First-principles data

## orthorhombic CaS4Tm2 (space group Pnma)
HSE06 results
remark: 4f levels left out
calculated smallest direct gap: 2.44 eV

## monoclinic In2O16P4Sr3 (space group P2_1/c)
HSE06 results
calculated smallest direct gap: 5.90 eV
calculated electronic band gap Eg with SOC included: 5.90 eV

## monoclinic S2Sn (space group P2_1/c)
HSE06 results
calculated smallest direct gap: 2.50 eV
expt.: S2Sn (P-3m1): smallest direct gap 2.88 eV (optical measurement)

## monoclinic CoLaO5Sr2 (space group P2_1/m)
r2SCAN+U results
calculated smallest direct gap: 1.60 eV

## MnO3V-I
r2SCAN+U results
calculated smallest direct gap: 1.41 eV

## hexagonal Cd3P3Y (space group P6_3/mmc)
HSE06 results
calculated smallest direct gap: 1.53 eV
calculated electronic band gap Eg with SOC included: 1.25 eV

## hexagonal CsLuS2 (space group P6_3/mmc)
r2SCAN+rVV10 results
calculated smallest direct gap: 3.21 eV

## Na3TlRh2O6 (space group C2/m)
r2SCAN results
calculated smallest direct gap: 1.85 eV
calculated electronic band gap Eg with SOC included: 1.54 eV

## Ti3Fe4SiTe2 (space group P3m1)
HSE06 results
calculated smallest direct gap: 1.71 eV

## tetragonal CuGaGeS4 (space group I-4)
HSE06 results
calculated smallest direct gap: 2.82 eV
mass density: 3.87 g cm⁻³
energy above the convex hull of competing phases: 18 meV per atom
expt.: CuGaGeS4 (tetragonal): density 3.88 g/cm³ (calculated from lattice parameters, X-ray)

## ReHCl6 (space group P-1)
HSE06 results
calculated smallest direct gap: 1.36 eV

## monoclinic Ag3F6I2Os (space group C2/m)
HSE06 results
calculated smallest direct gap: 1.98 eV

## monoclinic Br4O12Pb6Te4 (space group C2/m)
r2SCAN results
calculated smallest direct gap: 3.04 eV
calculated electronic band gap Eg with SOC included: 2.84 eV

## NaLiS (space group P4/nmm)
HSE06 results
calculated smallest direct gap: 4.21 eV
calculated electronic band gap Eg with SOC included: 4.18 eV

## rhombohedral KO12Sb3Zn4 (space group R3)
HSE06 results
calculated smallest direct gap: 3.89 eV
calculated electronic band gap Eg with SOC included: 3.70 eV
calculated Eg^dir (with SOC): 3.89 eV

## orthorhombic AsGePZn (space group I2_12_12_1)
HSE06 results
calculated smallest direct gap: 1.63 eV
calculated electronic band gap Eg with SOC included: 1.58 eV
mass density: 4.73 g cm⁻³
energy above the convex hull of competing phases: 7 meV per atom